formula; symmetry; case; lab value; functional; remark; result
InMnSrP; P4/nmm; -; -; DFT (r2SCAN); -; "average DOS within approximately ±0.2 eV of the Fermi level 0.555 states/eV per atom; spin polarization around the Fermi energy -27.63 %; largest local spin magnetic moment μ_spin 3.988 μB"
a-Si2N2O; -; H_N defect; -; hybrid DFT (HSE06); "this method missed its lab check in oxides; a learned potential made the glass"; "standard deviation of the site distribution of vertical levels for the +2 to +1 transition, referenced to the valence band top 0.28 eV; standard deviation of the site distribution of vertical levels for the +1 to 0 transition, referenced to the valence band top 0.72 eV; standard deviation of the site distribution of vertical levels for the -1 to 0 transition, referenced to the valence band top 0.79 eV"
Be2Fe; Fd-3m; -; -; DFT (r2SCAN); -; E_form -0.23 eV per atom
CTe2 (carbon ditelluride); Cmce; at a pressure of 2 GPa; -; r2SCAN+rVV10; -; calculated band gap E_g 0.00 eV
InCdAgS3; Cc; -; -; r2SCAN+rVV10; -; "shear modulus μ 14 GPa; modulus of elasticity 39 GPa"
double perovskite RuLa2LiO6; -; uniaxial strain ∥ [100]: +2%; -; DFT (PBEsol); doubtful: the gap is so narrow that the bands may be inverted; effective mass of electrons 1.29 m_e
CdSrBaBr6; Imm2; -; -; vdW-DF2; without LO-TO splitting; highest Γ-point phonon frequency 142 1/cm
α-cuprous tetrachloroaluminate; -; Mg_Cu defect; -; r2SCAN with HSE06 band edges; -; "(-/+) CTL above the VBM 3.24 eV; (-/+) CTL below the CBM 1.25 eV"
Ag5GeTe6; C2/m; -; -; r2SCAN+rVV10; -; density of states at the Fermi level with spin-orbit coupling 0.51 per eV per atom
IrSbAs; P21/c; Te_As defect; -; r2SCAN with HSE06 band edges; -; "number of unpaired electrons (q = +1) 0.00; number of unpaired electrons (q = 0) 1"
C10H10N4O2S2; P-1; -; -; r2SCAN+rVV10; -; "E_above_hull 277 meV atom⁻¹; cohesive energy per atom 4.79 eV per atom; ρ 1.59 g/cm³"
GdV(PO4)2; C2; at 300 K; -; r2SCAN+U; -; "a-axis phonon thermal conductivity κ_ph 2.6 W/(m·K); lattice thermal conductivity κ_l in the b direction 3.9 W/(m·K); lattice thermal conductivity along [001] 3.3 W/(m·K)"
K2MoOCl5 (potassium pentachlorooxomolybdate(V)); I4mm; -; -; hybrid DFT (HSE06); -; highest Mo on-site moment magnitude within atom-centered spheres 0.40 μB
BaFeO3; Pm-3m; -; bulk modulus = 120 GPa (powder X-ray diffraction in a diamond-anvil cell to 50 GPa); DFT (PBEsol); -; incompressibility 161 GPa
NiMnLaGe2; I-4m2; (101) surface, terminated by La over Ni; -; DFT (r2SCAN); -; WF 2.10 eV
C4H5LiO6 (lithium bitartrate); P21; -; -; r2SCAN and r2SCAN+rVV10; -; "electronic contribution to the dielectric constant 2.35; ε_0 − ε_∞ 1.63; refraction index 1.53; refractive index anisotropy (Δn) 0.109; reflectivity below the band gap 0.044; α_el 10.8 Å³ per formula unit"